Computed values

GGA-PBEsol gives NbAu3 in Pmmn a calculated bandgap energy of 0.00 eV.

HSE predicts that manganese chromium selenide (Mn3CrSe6) in R3 has a calculated bandgap energy of 0.00 eV.

Experimentally, Li2W2O7 (P-1) has a band gap of 4.03 eV (powder, UV-Vis diffuse reflectance). HSE gives Li2W2O7 (lithium ditungstate) in P-1 a calculated bandgap energy of 5.13 eV.

rev-vdW-DF2 predicts that ReB2 in R-3m (+1.6% biaxial strain in the (10-10) plane) has a calculated bandgap energy of 0.00 eV.